Simulation summary

Crystal, Symmetry, Case, Functional, Mean atomic volume [Å^3/atom], measured
monoclinic C16H11BrO, P21/c, at 2 GPa, PET-OMat-S+D3(BJ) (machine-learned potential), 9.1, "C16H11BrO (P21/c) at ambient pressure: volume = 10.64 Å³/atom (153 K, diffraction)"
orthorhombic Zn3Ni6V2Ta, Cmmm, -, BEEF-vdW, 12.6, -